DFT results

According to SevenNet-l3i5 (machine-learned potential), CuWAl6 (space group P4/mmm, no. 123) has a lowest Γ-point phonon frequency excluding acoustic modes (imaginary reported as negative) of 41.70 1/cm.

At the DFT (PBEsol) level, delafossite CuRhO2 (space group R-3m) shows a lowest Γ-point phonon frequency excluding acoustic modes (imaginary reported as negative) of 135.9 1/cm.

At the GFN1-xTB (tight binding) level, Ga2AlAs3 (space group I-4m2, no. 119) shows a lowest Γ-point phonon frequency excluding acoustic modes (imaginary reported as negative) of 58.20 1/cm.

According to DFT (PBEsol), AgCuSn2 (space group P-3m1, no. 164) has a lowest Γ-point phonon frequency excluding acoustic modes (imaginary reported as negative) of 98.15 1/cm.

At the DFT (PBEsol) level, GaAl2N3 (space group P-3m1, no. 164) shows a lowest Γ-point phonon frequency excluding acoustic modes (imaginary reported as negative) of 168.2 1/cm.

At the DFT (PBEsol) level, rhombohedral Al4C3 (space group R-3m) (at 4 GPa) shows a lowest Γ-point phonon frequency excluding acoustic modes (imaginary reported as negative) of 167.1 1/cm, an isotropic average of the lattice thermal conductivity tensor at 300 K of 29.89 W m⁻¹ K⁻¹, a κL perpendicular to c at 300 K of 31.32 W m⁻¹ K⁻¹, a lattice thermal conductivity in the c direction at 300 K of 27.02 W m⁻¹ K⁻¹ and a directionally averaged lattice thermal conductivity at 300 K without isotope scattering of 29.94 W m⁻¹ K⁻¹.

According to SevenNet-0 (machine-learned potential), TlMgBi (space group P4/nmm) (remark: doubtful: it relaxed to a cell whose proportions differ from the given one's by over 8%) has a lowest Γ-point phonon frequency excluding acoustic modes (imaginary reported as negative) of 20.00 1/cm.

At the DFT (PBEsol) level, rhombohedral BaTiO3 shows a lowest Γ-point phonon frequency excluding acoustic modes (imaginary reported as negative) of 168.9 1/cm, an isotropic average of the lattice thermal conductivity tensor at 300 K of 5.512 W m⁻¹ K⁻¹, a κL perpendicular to c at 300 K of 5.759 W m⁻¹ K⁻¹, a lattice thermal conductivity in the c direction at 300 K of 5.019 W m⁻¹ K⁻¹ and a directionally averaged lattice thermal conductivity at 300 K without isotope scattering of 5.533 W m⁻¹ K⁻¹. Measurements on BaTiO3 (P4mm) find a thermal conductivity of 6 W/(m K) (300 K), a thermal conductivity of 5 W/(m K) (single crystal, in the basal plane, 300 K, steady state) and a thermal conductivity of 2.6 W/(m K) (single crystal, along c, 295 K, frequency-domain thermoreflectance).

According to Stillinger-Weber (force field), wurtzite ZnS (space group P63mc) (+2.25% biaxial strain in the (0001) plane, other dimensions held) has a lowest Γ-point phonon frequency excluding acoustic modes (imaginary reported as negative) of 78.23 1/cm.

According to DFT (r2SCAN), HfVWC2 (space group R3m, no. 160) has a lowest Γ-point phonon frequency excluding acoustic modes (imaginary reported as negative) of 100.8 1/cm.

According to DFT (r2SCAN), AuPd2In (space group P3m1, no. 156) has a lowest Γ-point phonon frequency excluding acoustic modes (imaginary reported as negative) of 49.97 1/cm.

According to DFT (PBEsol), Ru3Pt (space group P-6m2, no. 187) has a lowest Γ-point phonon frequency excluding acoustic modes (imaginary reported as negative) of 86.04 1/cm, a phonon-induced electrical resistivity parallel to the basal plane at 300 K of 8.623 μΩ cm, a phonon-limited electrical resistivity ρc at 300 K of 16.52 μΩ cm, a λ of 0.385 and a 300 K electron mean free path of 6.777 nm.

At the DFT (PBEsol) level, InScAl2N4 (space group R-3m, no. 166) (same cell size and shape as YScAl2N4) shows a lowest Γ-point phonon frequency excluding acoustic modes (imaginary reported as negative) of 108.6 1/cm.

According to DFT (PBEsol), HT-LiCoO2 ((0001) biaxial strain, ε = +1.5%) has a lowest Γ-point phonon frequency excluding acoustic modes (imaginary reported as negative) of 234.3 1/cm, an isotropic average of the lattice thermal conductivity tensor at 300 K of 23.69 W m⁻¹ K⁻¹, a κL perpendicular to c at 300 K of 32.17 W m⁻¹ K⁻¹, a lattice thermal conductivity in the c direction at 300 K of 6.727 W m⁻¹ K⁻¹ and a directionally averaged lattice thermal conductivity at 300 K without isotope scattering of 24.09 W m⁻¹ K⁻¹. Experimentally, unstrained LiCoO2 (R-3m) has a thermal conductivity of 4 W/(m K) (polycrystal, 280 K, steady-state).

According to PET-OMAD-S (machine-learned potential), ScAl2N3 (space group I-4m2) has a lowest Γ-point phonon frequency excluding acoustic modes (imaginary reported as negative) of 209.8 1/cm, an isotropic average of the lattice thermal conductivity tensor at 300 K of 102.6 W m⁻¹ K⁻¹, a κL perpendicular to c at 300 K of 126.1 W m⁻¹ K⁻¹ and a directionally averaged lattice thermal conductivity at 300 K without isotope scattering of 102.7 W m⁻¹ K⁻¹.

According to DFT (PBEsol), ordered Cd0.5Hg0.5S (space group P3m1, no. 156) (at a pressure of 4 GPa) has a lowest Γ-point phonon frequency excluding acoustic modes (imaginary reported as negative) of 21.72 1/cm.

At the CHGNet 0.3.0 (machine-learned potential) level, fluorite-type AuGa2 (under uniaxial strain of -1.2% in the [001] direction) shows a lowest Γ-point phonon frequency excluding acoustic modes (imaginary reported as negative) of 49.37 1/cm.

At the LAK level, AlAs (under uniaxial strain of +3% in the [001] direction) shows a lowest Γ-point phonon frequency excluding acoustic modes (imaginary reported as negative) of 356.4 1/cm.

At the DFT (PBEsol) level, KO3Br (space group R3m, no. 160) ((0001) biaxial strain, ε = +2.4%) shows a lowest Γ-point phonon frequency excluding acoustic modes (imaginary reported as negative) of 90.08 1/cm.

At the DFT (PBEsol) level, Al3AsSb2 (space group I-4m2) shows a lowest Γ-point phonon frequency excluding acoustic modes (imaginary reported as negative) of 59.89 1/cm, an isotropic average of the lattice thermal conductivity tensor at 300 K of 27.60 W m⁻¹ K⁻¹, a κL perpendicular to c at 300 K of 30.93 W m⁻¹ K⁻¹ and a directionally averaged lattice thermal conductivity at 300 K without isotope scattering of 28.08 W m⁻¹ K⁻¹.

According to DFT (PBEsol), NaLi2Sb (space group Fm-3m, no. 225) has a lowest Γ-point phonon frequency excluding acoustic modes (imaginary reported as negative) of 141.6 1/cm, an isotropic average of the lattice thermal conductivity tensor at 300 K of 3.544 W m⁻¹ K⁻¹ and a directionally averaged lattice thermal conductivity at 300 K without isotope scattering of 3.631 W m⁻¹ K⁻¹.

At the PET-MAD-S 1.6 (machine-learned potential) level, AgZnP (space group F-43m, no. 216) shows a lowest Γ-point phonon frequency excluding acoustic modes (imaginary reported as negative) of 116.1 1/cm.

At the DFT (PBEsol) level, ordered Mg0.5Zn0.5Se (space group P3m1, no. 156) shows a lowest Γ-point phonon frequency excluding acoustic modes (imaginary reported as negative) of 50.13 1/cm, a one-third of the trace of the high-frequency dielectric tensor of 6.023 and a mean long-wavelength refractive index of 2.454.

At the GFN1-xTB (tight binding) level, GaAs (uniaxial [110] strain of +4.5%, laterally clamped) shows a lowest Γ-point phonon frequency excluding acoustic modes (imaginary reported as negative) of 184.5 1/cm.

At the PET-MAD-S 1.6 (machine-learned potential) level, NiB (space group Cmcm, no. 63) (+3% biaxial (001) strain at constant perpendicular cell length) shows a lowest Γ-point phonon frequency excluding acoustic modes (imaginary reported as negative) of 157.7 1/cm.

According to EAM (force field), MoSi2-type TaNi2 (remark: doubtful: it relaxed to a cell whose proportions differ from the given one's by over 8%) has a lowest Γ-point phonon frequency excluding acoustic modes (imaginary reported as negative) of 172.3 1/cm.

According to DFT (PBEsol), PdAuSiSb (space group P3m1, no. 156) has a lowest Γ-point phonon frequency excluding acoustic modes (imaginary reported as negative) of 52.72 1/cm.

At the PET-OMAD-S (machine-learned potential) level, SrMoS4 (space group I41/a) shows a lowest Γ-point phonon frequency excluding acoustic modes (imaginary reported as negative) of 32.65 1/cm.

At the PET-OMat-S (machine-learned potential) level, hcp Cd (space group P63/mmc) (at 2 GPa) shows a lowest Γ-point phonon frequency excluding acoustic modes (imaginary reported as negative) of 48.06 1/cm.

According to revPBE, PdNiSi (space group P6_3/mmc, no. 194) has a lowest Γ-point phonon frequency excluding acoustic modes (imaginary reported as negative) of -59.39 1/cm.

According to PBE+D3(BJ), SiS2 (space group P2_1/c, no. 14) (+1.5% biaxial (100) strain at constant perpendicular cell length) has a lowest Γ-point phonon frequency excluding acoustic modes (imaginary reported as negative) of 78.79 1/cm.

According to DFT (PBEsol), hexagonal close-packed Re (+2.4% biaxial (0001) strain at constant perpendicular cell length) has a lowest Γ-point phonon frequency excluding acoustic modes (imaginary reported as negative) of 66.17 1/cm, a phonon-induced electrical resistivity parallel to the basal plane at 300 K of 23.98 μΩ cm, a phonon-limited electrical resistivity ρc at 300 K of 16.66 μΩ cm, a λ of 0.936 and a 300 K electron mean free path of 3.440 nm. When unstrained Re (P63/mmc) is measured, the resistivity is 17.5 μΩ cm (single crystal, in the basal plane, 275 K) and the electron–phonon coupling constant is 0.46 (by McMillan's formula). When unstrained Re (hcp, P63/mmc) is measured, the resistivity is 17.63 μΩ cm (single crystal, along c, 300 K).